r²SCAN gives IrAg2Cu3 (P2/m) (remark: without LO-TO splitting) a top zone-centre optical mode of 232 cm⁻¹.
r2SCAN+rVV10 shifted to the HSE06 gap predicts that Rb6InP3S14 (C2/c) has a refractive index in the long-wavelength limit of 2.05, an electronic dielectric constant of 4.20, a real refractive index (589 nm) of 2.13, a static electronic birefringence of 0.133, a Δn(589 nm) of 0.156 and an Abbe number of 16.
r²SCAN predicts that La3Ni8Au (R3m) has a spontaneous magnetization of 0.015 T and a spin polarization at EF of -14 %.
HSE06 gives PrAgPb (P63mc) (remark: 4f levels left out) a computed band gap Eg of 0.00 eV.
r²SCAN gives ScNi3Cu2 (P6/mmm) a Ni quadrupolar coupling magnitude of 14.5 MHz, a highest zero-field quadrupole resonance frequency of the Ni nuclei of 7.37 MHz, a Cu-site Vzz of -4.92 ×10²¹ V/m², an EFG asymmetry (Cu) of 0.00, a Cu quadrupolar coupling magnitude of 26.2 MHz and a highest zero-field quadrupole resonance frequency of the Cu nuclei of 13.1 MHz.
rVV10 gives TiAu2 (I4/mmm) a cell volume per atom of 17.6 A^3/atom. Experimentally, it has a volume of 16.74 Å³/atom (diffraction).
r²SCAN predicts that LaGeSbO6 (P312) (remark: signs depend on the cell's orientation) has a r22 (ionic) of 0.19 pm/V and a r41 (ionic) of -0.16 pm/V.
LDA+U predicts that a (001)-oriented CoS2Cl2 surface (C2/m) (20.9 Å thick film) (remark: doubtful: it includes the strain energy of another functional's geometry) has a specific surface energy of 0.56 J m-2.